Task: estimate the DFT (r2SCAN) result for La2Bi2O7 (space group Fd-3m) (remark: the magnetic order is undecided).
Answer: magnetic moment per atom 0.0 μB/atom

Task: estimate the rev-vdW-DF2 result for rock-salt LaN (space group Fm-3m).
Answer: mean atomic volume 18 Å^3/atom
Experiment gives LaN (Fm-3m) a volume of 18.50 Å³/atom (diffraction).

Q: What does DFT (r2SCAN) give for YW3B4 (space group Pmm2)?
A: The distance between nearest boron atoms is 1.75 Å, the first-neighbor distance r(W–B) is 2.24 Å and the first-neighbor distance r(Y–B) is 2.63 Å.

Q: What does DFT (r2SCAN) give for In2TeMoO8 (space group Cmmm)?
A: The a-axis lattice constant is 6.681 Å, the unit-cell parameter b is 6.869 Å, the length of lattice vector c is 6.431 Å, the mass density is 6.540 g cm⁻³, the avg. NN distance rNN is 1.998 Å and the shortest nearest-neighbor distance is 1.902 Å.

Task: estimate the DFT (PBEsol) result for Pt7Ag4 (space group C2/m).
Answer: enthalpy of formation 0.0 eV atom⁻¹

Task: estimate the DFT (r2SCAN) result for the Sr_Hf–Sr_Hf center in ordered Hf0.5Zr0.5O2 (space group Pc) (ordered arrangement of the alloy atoms) (remark: the host may rearrange around Sr_Hf–Sr_Hf(0)).
Answer: charge-state transition level (0/2-) referenced to the VBM 0.56 eV

Task: estimate the DFT (PBEsol) result for a (101)-oriented LaPd4In2 surface (space group I4/mmm) (4.4 Å thick layer).
Answer: DOS within ~0.2 eV of EF 0.604 states/eV per atom

Task: estimate the DFT (r2SCAN) result for AgPtInO4 (space group Imma).
Answer: Vzz at the Ag nucleus 3.04 ×10²¹ V/m², η of the EFG at Ag 0.23, Vzz at the In nucleus -13.2 ×10²¹ V/m², η of the EFG at In 0.85, In quadrupolar coupling magnitude 246 MHz and maximum indium nuclear quadrupole resonance (NQR) frequency 38.4 MHz

Task: estimate the DFT (r2SCAN) result for Y2Sc (space group C2/m).
Answer: DOS at the Fermi level 0.81 per eV per atom

Task: estimate the DFT (r2SCAN) result for CoSi/Si(001), with segregated Hf.
Answer: interfacial energy 1.22 J m-2

Q: What does DFT (r2SCAN) give for Ti4SnC2Bi (space group P-6m2)?
A: The calculated energy band gap is 0.0 eV.

Task: estimate the DFT (LDA) result for the (105) surface of Pt5Be4Cd (space group P4/mmm).
Answer: E_vac − EF 5.5 eV

Q: What does hybrid DFT (HSE06) give for V_Mg× in Mg4Bi3 (space group I-43d) (28-atom supercell)?
A: The DOS within ~0.4 eV of EF is 0.508 states/eV per atom.

Q: What does DFT (r2SCAN) give for CsCu(BF4)2 (space group R-3)?
A: The mean atomic volume is 15 Å^3/atom.

Q: What does DFT (r2SCAN) give for Sr3Ru2Ge7 (space group Cmmm)?
A: The maximum ρλ over the transport axes is 48.4 ×10⁻¹⁶ Ω m².

Q: What does rVV10 give for HgSnGaF6 (space group P3)?
A: The DOS within ~0.2 eV of EF is 0.352 states/eV per atom, the G_Hill is 12.20 GPa, the Hill Young's modulus EH is 32.07 GPa, the C11 is 60.84 GPa, the C12 is 37.23 GPa and the C13 is 15.53 GPa.

Q: What does r2SCAN+SOC give for Sr2Cu2FeAlO7 (space group Ima2)?
A: The orbital contribution to the Cu magnetic moment with spins oriented along the c axis is 0.021 μB, the orbital contribution to the Fe magnetic moment with spins oriented along the c axis is 0.013 μB, the Cu orbital magnetic moment (spin quantization axis along b) is 0.021 μB and the Fe orbital magnetic moment (spin quantization axis along b) is 0.012 μB.

Task: estimate the DFT (r2SCAN) result for Zr3CoIr2Al3 (space group P-62m).
Answer: first-neighbor distance r(Co–Al) 2.46 Å, first-neighbor distance r(Ir–Al) 2.72 Å and first-neighbor distance r(Zr–Ir) 2.77 Å

Task: estimate the DFT (r2SCAN) result for ScZrMnSi2 (space group C2/m).
Answer: elastic constant C46 1.3 GPa

Q: What does DFT (r2SCAN) give for a (1-10)-oriented Ca8Al3 surface (space group P-1) (Ca termination above Ca and Ca2Al2)?
A: The azimuthally averaged tensile surface stress is 0.3 N/m.

Q: What does HSE06+SOC give for wurtzite GaAs?
A: The intrinsic Saa(600 K) is -756 μV/K, the intrinsic Saa(900 K) is -529 μV/K, the intrinsic c-axis thermopower at 600 K is -760 μV/K and the intrinsic c-axis thermopower at 900 K is -521 μV/K.

Task: estimate the r2SCAN+rVV10 result for amorphous Si60La24B16 oxide (remark: a learned potential made the glass).
Answer: constant-volume specific heat (harmonic approximation, 500 K) 0.695 J g⁻¹ K⁻¹ and constant-volume specific heat (harmonic approximation, 600 K) 0.737 J g⁻¹ K⁻¹

Task: estimate the DFT (r2SCAN) result for Sn/AlN(0001).
Answer: interfacial energy 2.01 J m-2

Q: What does r2SCAN+rVV10 give for Er(OH)2Cl (space group P2_1/m) (remark: 4f levels left out)?
A: The energy above the ground-state hull is 0.0 meV atom⁻¹ and the mass density is 5.78 g cm⁻³.